Simulation summary

When the 193Ir Mössbauer effect in Hf₃Ir₂AuAl₃ in P6̄2m, hexagonal is calculated with DFT-r2SCAN, the Ir isomer shift δ (vs. Ir metal) is 1.42 mm/s.

We ran DFT-HSE06 on beta-PbO in Pbcm and found that its calculated band gap E_g is 2.96 eV. Experiment gives it a band gap of 2.7 eV (orthorhombic, indirect).

We ran DFT-r2SCAN on the (0001) surface of DyAgPb in P63mc (ending in Dy over Pb) and found that its electron work function is 3.10 eV.

We ran r2SCAN+rVV10 on NbBi₂ in I4/mcm, tetragonal and found that its magnitude of the Bi quadrupole coupling constant is 315 MHz and its maximum bismuth nuclear quadrupole resonance (NQR) frequency is 51.8 MHz.

When Ca4HoO(BO3)3 in Cm is calculated with DFT-r2SCAN, the valence-band separation E_v1 − E_v2 is 0.13 eV.

We ran DFT-r2SCAN on BaGa₂B₂O₇ in Cmcm, orthorhombic and found that its electron effective mass for density of states calculations is 0.44 mₑ, its 300 K effective density of conduction-band states N_C is 7.4e+18 per cm³, its energy difference between the first and second conduction bands is 1.96 eV, its effective mass (holes) is 4.5 mₑ, its DOS effective mass m*_DOS (holes) is 9.6 mₑ and its VB effective density of states at 300 K is 7.5e+20 per cm³.

When Cs₂LiCrH₆ in P3̄m1, trigonal (magnetic moments reversed on every other (0001) plane) is calculated with DFT-HSE06, the max. atomic spin moment m_s is 2.125 μ_B.

We ran DFT-r2SCAN on La2Pd4AuZn3 in P-4m2 and found that its NN Pd–Zn separation is 2.48 angstrom, its NN Pd–Au separation is 2.71 angstrom and its NN La–Pd separation is 3.15 angstrom.

We ran MEAM (force field) on L10 CoPt (-1.5% isotropic strain within the (001) plane) and found that its volume per atom is 13.4 Å³ per atom. Experimentally, unstrained CoPt (P4/mmm) has a volume of 13.34 Å³/atom (diffraction).

When Ti₅TaIr₂ in P4̄m2, tetragonal is calculated with DFT-r2SCAN, the titanium 3d density of states at the Fermi energy per eV per titanium atom is 0.91, the tantalum 5d density of states at the Fermi energy per eV per tantalum atom is 0.73 and the iridium 5d density of states at the Fermi energy per eV per iridium atom is 0.31.

When K3Na8Fe(NO3)2(SO4)6·6H2O in R-3 is calculated with r2SCAN+U+rVV10, the elastic tensor component C15 is 0.5 GPa.

When Al₂NP in Pmn2₁, orthorhombic is calculated with SOGGA11, the ΔH_f is -0.84 eV atom⁻¹.